Simulation summary

When Ba2MnSe3 in Pnma (at 600 K) is calculated with r2SCAN+rVV10, the lattice thermal conductivity within one 100 nm grain (a) is 0.73 W/(m K), the lattice thermal conductivity within one 100 nm grain (b) is 1.2 W/(m K) and the lattice thermal conductivity within one 100 nm grain (c) is 0.65 W/(m K).
When corundum-type gallium sesquioxide is calculated with HSE06 hybrid DFT, the computed least direct gap is 4.87 eV. When Ga2O3 (R-3c) is measured, the smallest direct gap is 5.3 eV (α (corundum)).
When LuNiPb in #189 is calculated with r2SCAN meta-GGA, the percent change of axes for 1 percent of volume (a) is 0.28 and the percent change of axes for 1 percent of volume (c) is 0.44.
We ran r2SCAN meta-GGA on Fe7RhSe16 in R-3 and found that its bulk modulus is 127 GPa.
We ran LAK on RaPtCl₆ in #166 ((0001) in-plane biaxial strain of +0.75%) and found that its median energy of the optical transitions is 7.611 eV.
We ran r2SCAN meta-GGA on ordered BaTa₀.₅Nb₀.₅O₃ in #225 and found that its shear modulus is 87.3 GPa, its Young's modulus is 224 GPa, its Poisson ratio is 0.28, its density is 7.77 g/cm³ and its hydrostatic bulk modulus is 172 GPa.
We ran HSE06 hybrid DFT on Be6S5O in P31m and found that its volume is 13 Å³/atom.
When CsIr2As2 in I4/mmm is calculated with r2SCAN meta-GGA, the electrons per atom (filled shells, Cs 5p) is 5.9, the band centre from the Fermi level (filled shells, Cs 5p) is -10.23 eV, the electrons per atom (filled shells, Ir 5d) is 7.9, the band centre from the Fermi level (filled shells, Ir 5d) is -3.67 eV, the electrons per atom (filled shells, As 4s) is 1.7 and the band centre from the Fermi level (filled shells, As 4s) is -12.17 eV.
When uranium nitride chloride in #129 is calculated with HSE06+D3(BJ), the volume is 17 Å³/atom. In the lab, UNCl (P4/nmm) shows a volume of 17.97 Å³/atom (diffraction).
We ran HSE06 hybrid DFT on CuInTeS in #9 and found that its formation energy is -0.5 eV/atom.
When strontium magnesium diphosphate in #14 is calculated with r2SCAN meta-GGA, the isochoric specific heat at 298 K is 0.628 J/(g K).
When YCuAu₄Zn₂ in #166 is calculated with r2SCAN meta-GGA, the interband ε2 (0.5 eV) is 39, the interband ε2 (0.75 eV) is 47, the interband ε2 (1 eV) is 51, the interband ε2 (1.25 eV) is 34, the interband ε2 (1.5 eV) is 29 and the interband ε2 (2 eV) is 12.